First-principles data

With DFT-LDA, we obtain for CoTe (P63/mmc) (remark: doubtful) a DOS near E_F (about ±0.2 eV) of 0.755 states/eV per atom.

Calculations on TiMoSi (P3m1) with GGA-PBEsol yield a DOS near E_F (about ±0.2 eV) of 0.629 states/eV per atom, a Fermi velocity averaged over the Fermi surface of 3.137 10⁵ m/s, a C11 of 192.8 GPa, a C12 of 125.6 GPa, a C13 of 149.8 GPa and a C33 of 226.4 GPa.

Calculations on hexagonal Hf2CN (P-6m2, hexagonal) with GGA-PBE yield a DOS near E_F (about ±0.2 eV) of 0.221 states/eV per atom.

Calculations on cubic Ni3Si (Pm-3m, cubic) (at 3 gigapascals) with GGA-PBE (remark: doubtful) yield a DOS near E_F (about ±0.2 eV) of 0.455 states/eV per atom.

With DFT-LDA, we obtain for a sheet of PbSnGeTe4 (R3m) (1 layer) a DOS near E_F (about ±0.2 eV) of 0.564 states/eV per atom.

With DFT-LDA, we obtain for cubic Ga3Pt (Pm-3n, cubic) a DOS near E_F (about ±0.2 eV) of 0.381 states/eV per atom.

With GGA-PBE, we obtain for tetragonal Ta3HfC4 (P4/mmm, tetragonal) (in the unit cell of Ta3TiC4) a DOS near E_F (about ±0.2 eV) of 0.301 states/eV per atom.

With GGA-PBEsol, we obtain for TaVN2 (Imm2) (remark: doubtful) a DOS near E_F (about ±0.2 eV) of 0.095 states/eV per atom.

With GGA-PBE, we obtain for cubic V3CdN (Pm-3m, cubic) a DOS near E_F (about ±0.2 eV) of 1.419 states/eV per atom.

With rev-vdW-DF2, we obtain for cubic SiOs (Pm-3m, cubic) a DOS near E_F (about ±0.2 eV) of 0.151 states/eV per atom, a Voigt–Reuss–Hill shear modulus of 129.3 GPa, an E_VRH of 337.5 GPa, a C11 of 574.0 GPa, a C12 of 145.4 GPa and a C44 of 91.05 GPa.

With DFT-LDA, we obtain for NbMoO5 (I4mm) a DOS near E_F (about ±0.2 eV) of 0.280 states/eV per atom.

Calculations on tetragonal SnSi3 (P-4m2, tetragonal) (in the unit cell of GeSi3) with GGA-PBE (remark: doubtful) yield a DOS near E_F (about ±0.2 eV) of 0.023 states/eV per atom.

With r²SCAN, we obtain for fluorite-type AuGa2 a DOS near E_F (about ±0.2 eV) of 0.292 states/eV per atom, a Fermi velocity averaged over the Fermi surface of 11.58 10⁵ m/s, a directionally averaged bare plasma frequency of 7.728 eV and an orientation-averaged ρλ product of 10.51 10⁻¹⁶ Ω m².

With GGA-PBEsol, we obtain for CrB-type NiB (+3% biaxial strain in (001), no Poisson relaxation) a DOS near E_F (about ±0.2 eV) of 0.316 states/eV per atom, a Fermi velocity averaged over the Fermi surface of 4.260 10⁵ m/s, a directionally averaged bare plasma frequency of 4.733 eV, an orientation-averaged ρλ product of 11.20 10⁻¹⁶ Ω m², a ΔE vs. the undeformed cell of 26.52 meV atom⁻¹ and a mean in-plane normal stress in the tension-positive convention of 16.78 GPa.

With r²SCAN, we obtain for L21 TiRu2Al a DOS near E_F (about ±0.2 eV) of 0.855 states/eV per atom, a Fermi velocity averaged over the Fermi surface of 3.463 10⁵ m/s, a directionally averaged bare plasma frequency of 4.862 eV and an orientation-averaged ρλ product of 8.342 10⁻¹⁶ Ω m².

With rev-vdW-DF2, we obtain for hexagonal AuGaO2 (P63/mmc, hexagonal) a DOS near E_F (about ±0.2 eV) of 0.136 states/eV per atom.

Calculations on tetragonal AgNiIn (100) (I4mm, tetragonal) (6.3 Å thick) with r²SCAN yield a DOS near E_F (about ±0.2 eV) of 0.588 states/eV per atom.

With GGA-PBE, we obtain for Nb (-3% axial strain in the [110] direction) a DOS near E_F (about ±0.2 eV) of 1.504 states/eV per atom and a Fermi velocity averaged over the Fermi surface of 5.556 10⁵ m/s.

With GGA-PBEsol, we obtain for WTiC (I-4m2) a DOS near E_F (about ±0.2 eV) of 0.554 states/eV per atom.

With LDA (VWN), we obtain for beta1-Cu3Al (at 5 gigapascals) a DOS near E_F (about ±0.2 eV) of 0.263 states/eV per atom and a Fermi velocity averaged over the Fermi surface of 11.85 10⁵ m/s.

As measured, Na (Im-3m) at ambient pressure has a shear modulus of 1.7 GPa (295 K, acoustic) and a C12 of 6.3 GPa. As measured, Na (bcc, Im-3m) at ambient pressure has a Young's modulus of 6.8 GPa and a C11 of 7 GPa (single crystal, 298 K). Calculations on body-centered cubic Na (at 4 gigapascals) with DFT-LDA yield a DOS near E_F (about ±0.2 eV) of 0.373 states/eV per atom, a Fermi velocity averaged over the Fermi surface of 11.60 10⁵ m/s, a Voigt–Reuss–Hill shear modulus of 5.05 GPa, an E_VRH of 14.12 GPa, a C11 of 24.63 GPa and a C12 of 21.84 GPa.

Calculations on a 2D slab of SnTe2 (2L, parallel orientation, Te eclipsing Te) with PBE+D3(BJ) (remark: doubtful) yield a DOS near E_F (about ±0.2 eV) of 0.483 states/eV per atom.

Calculations on AgAl (P-3m1) with rSCAN yield a DOS near E_F (about ±0.2 eV) of 0.269 states/eV per atom.

Calculations on trigonal CaSn2Sb2 (P-3m1, trigonal) (in the unit cell of CaZn2Sb2) with TPSS yield a DOS near E_F (about ±0.2 eV) of 0.509 states/eV per atom.

With DFT-LDA, we obtain for CaNi2P2 (I4/mmm) a DOS near E_F (about ±0.2 eV) of 0.422 states/eV per atom.

Calculations on cubic TaCo3 (Pm-3m, cubic) (in the unit cell of TaIr3) with r²SCAN yield a DOS near E_F (about ±0.2 eV) of 1.700 states/eV per atom, a Fermi velocity averaged over the Fermi surface of 2.028 10⁵ m/s, a DOS spin polarization near E_F of -5.19 % and a maximum site-projected spin moment of 1.614 μB.

Calculations on tetragonal HfZrAlN3 (I4mm, tetragonal) with PBEsol+SOC yield a DOS near E_F (about ±0.2 eV) of 0.191 states/eV per atom.

With PW91, we obtain for trigonal RuAl (P3m1, trigonal) (in the unit cell of AgAl) a DOS near E_F (about ±0.2 eV) of 0.709 states/eV per atom and a Fermi velocity averaged over the Fermi surface of 3.029 10⁵ m/s.

With GGA-PBE, we obtain for L12 NbRh3 (in the unit cell of HfRh3) a DOS near E_F (about ±0.2 eV) of 0.585 states/eV per atom and a Fermi velocity averaged over the Fermi surface of 5.069 10⁵ m/s.

Calculations on fluorite-type LaH2 (Fm-3m, cubic) ((001) in-plane biaxial strain of +3%) with GGA-PBE yield a DOS near E_F (about ±0.2 eV) of 0.324 states/eV per atom, a Fermi velocity averaged over the Fermi surface of 5.063 10⁵ m/s, a ΔE vs. the undeformed cell of 7.002 meV atom⁻¹ and a mean in-plane normal stress in the tension-positive convention of 2.455 GPa.

Calculations on hcp Cd (P63/mmc) with GGA-PBEsol yield a DOS near E_F (about ±0.2 eV) of 0.223 states/eV per atom.

With GGA-PBEsol, we obtain for hexagonal IrAu (P-6m2, hexagonal) a DOS near E_F (about ±0.2 eV) of 1.372 states/eV per atom, a Fermi velocity averaged over the Fermi surface of 3.234 10⁵ m/s, a DOS spin polarization near E_F of -4.01 %, a maximum site-projected spin moment of 0.279 μB, a directionally averaged bare plasma frequency of 6.479 eV and a Drude plasma frequency for light polarized in the basal plane of 6.607 eV.